First-principles data

Ba12V4O19(110) surface (space group C2/m, no. 12), top layer Ba2O (out of Ba4O), then 2 O by r2SCAN => work function 2.14 eV
Pd13As2 (space group P-1, no. 2) by r2SCAN => formation energy -0.18 eV/atom
defect chalcopyrite HgIn2Se4 by r2SCAN => computed least direct gap 1.03 eV; vs experimental value: band gap 1.58 eV (experimental column of Table 2)
Ac2O2Te (space group I4/mmm) by r2SCAN => electrons per atom (filled shells, Ac 6d) 1.3, band centre from the valence band top (filled shells, Ac 6d) -2.87 eV, electrons per atom (filled shells, Ac 5f) 0.4, band centre from the valence band top (filled shells, Ac 5f) -2.35 eV, electrons per atom (filled shells, O 2p) 4.6, band centre from the valence band top (filled shells, O 2p) -2.87 eV
BaNiAuP (space group P4/nmm, no. 129) by r2SCAN => field gradient Vzz (Ba) -12.9 ×10²¹ V/m², field gradient's asymmetry (Ba) 0.00, quadrupole coupling size (Ba) 73.8 MHz, highest NQR line (Ba) 36.9 MHz, field gradient Vzz (Ni) 0.59 ×10²¹ V/m², field gradient's asymmetry (Ni) 0.00
La5PdCu2 (space group I4/mcm) by r2SCAN => energy above hull 54 meV/atom, cohesive energy 4.19 eV/atom, density 6.95 g/cm³
LiGaO2 (space group Pna21, no. 33) by r²SCANh => electronic permittivity 3.01; vs experimental value: electronic permittivity 2.99 (along a, spectroscopic ellipsometry)
UO2(OH)2 (space group Pbca, no. 61) by r²SCAN shifted to the HSE06 gap with spin–orbit coupling => refractive index at 589 nm (along a) 1.80, refractive index at 589 nm (along b) 1.77, refractive index at 589 nm (along c) 1.94; vs experimental value: refractive index 1.78 (β, at 589 nm, greatest principal value)
Pt2SnSb (space group P-6m2, no. 187) by r2SCAN => interband ε2 (0.5 eV) 58, interband ε2 (0.75 eV) 46, interband ε2 (1 eV) 25, interband ε2 (1.25 eV) 24, interband ε2 (1.5 eV) 26, interband ε2 (2 eV) 19
Au4Ag2Sn3 (space group C2/m) by PBEsol => mean distance from the Sn site to its first shell of neighbours 3.020 Å
NdB4 (space group P4/mbm) by r2SCAN => percent change of axes for 1 percent of volume (a) 0.33, percent change of axes for 1 percent of volume (c) 0.34
VCrMn2 (space group P4/mmm) by r2SCAN => magnetisation 0.21 T, spin polarisation at Fermi level 95 %
TiZnSn (space group Amm2, no. 38) by r2SCAN => mean Bader charge (Ti) 1.09 e, mean Bader charge (Zn) -0.36 e, mean Bader charge (Sn) -0.73 e
Mo4ZnGeC2 (space group P-6m2, no. 187) by PET-OMAD-S (machine-learned potential) => formation energy -0.11 eV/atom
Y2Sc2As3S (space group Cmmm, no. 65) by PET-OMAD-S (machine-learned potential) => transverse speed of sound in a polycrystal 3.204 km/s, elastic Debye temperature 382.1 K
Si4GeC3 (space group P-43m, no. 215), -1.6% biaxial strain in the (001) plane by PBEsol => lowest optical phonon at the zone centre (negative if imaginary) 195.5 cm⁻¹
La2Cu2O5 (space group Pbam, no. 55), Lu at the La position, 1 in 8 by r2SCAN => substitution energy 0.46 eV
UCoAl (space group P-62m, no. 189) by r2SCAN => interband ε2 (3 eV) 19, interband ε2 (5 eV) 9.5
KNaPtP2 (space group Cmcm, no. 63) by r2SCAN => energy above hull 44 meV/atom, cohesive energy 3.53 eV/atom, density 4.61 g/cm³, formation energy with spin-orbit coupling -0.637 eV/atom
Ta2NbV2N5 (space group P3m1, no. 156), neutral Nb-on-Ta antisite defect (site 2 of 2), 40-atom cell by HSE06 => density of states within about 0.4 eV of the Fermi level 0.048 states/eV per atom
La3Zn9Ga2 (space group Immm, no. 71) by r2SCAN => states at the Fermi level per eV per atom of its element (La 5d) 1.15, states at the Fermi level per eV per atom of its element (La 4f) 0.11, states at the Fermi level per eV per atom of its element (Zn 3d) 0.012, states at the Fermi level per eV per atom of its element (Ga 4s) 0.046, states at the Fermi level per eV per atom of its element (Ga 4p) 0.53
Cu2SbCl6 (space group C2, no. 5) by r²SCAN+U+rVV10 => magnetisation 0.053 T
cubic KMgF3(100) on tetragonal PbTiO3(100) by r²SCAN+rVV10 => work of separation 1.66 J/m², shortest distance across 2.06 Å, interface dipole -1.88 eV
Ta2Ru5B2As (space group P4/mbm) by r2SCAN => states at Fermi level with spin-orbit coupling 0.29 per eV per atom
Ba2SrWO6 (space group C2/m), K on Ba's site by HSE06 => transition level above valence band (+1/-1) 1.01 eV, transition level below conduction band (+1/-1) 3.29 eV
ullmannite-type PdSbS (space group P213, no. 198) by r²SCAN, intrinsic part, bands filled at 300 K => spin Hall conductivity in r2SCAN with the spin along its own flow 40 ħ/e S/cm, spin Hall conductivity in r2SCAN 33 ħ/e S/cm
MgO, on the r2SCAN structure by DD-RSH-CAM => computed least direct gap 8.57 eV; vs experimental value: band gap 7.77 eV (rocksalt, 300 K)
BaZn2Al4 (space group Cmmm) by r2SCAN => width of hyperbolic range 0.00 eV, mean interband ε2 from 800 to 2500 nm 43
Ni3P(101) surface (space group I-4, no. 82), top layer Ni, then Ni and NiP by r2SCAN => work function 4.77 eV
C2H7N3O2 (space group P-1, no. 2), at 3 GPa by HSE06+D3(BJ) => computed band gap 5.04 eV
La2Pd3Ge5 (space group Ibam, no. 72) by r2SCAN => bulk modulus 106 GPa
InAlTe2IBr (space group P3m1, no. 156) by r²SCAN+rVV10 => volume 35.9 Å³/atom